crystal; symmetry; system; functional; remark; calculated smallest direct gap [eV]; experimental value
SnCdLi2Se4; No. 121; -; HISS; -; 2.656; SnCdLi2Se4 (Pna21): band gap 2.2 eV (powder, diffuse reflectance)
2H-ScCuO2; P63/mmc; -2% uniaxial strain along [0001]; HSE06; -; 3.740; unstrained ScCuO2 (3-layer polytype, R-3m): optical gap 3.88 eV (powder, UV-vis absorption spectra)
GeSiC; No. 44; -; HSE06; doubtful; 0.349; -
GaBN2 (11-20); No. 156; thickness t = 4.3 Å; HSE06; -; 2.811; -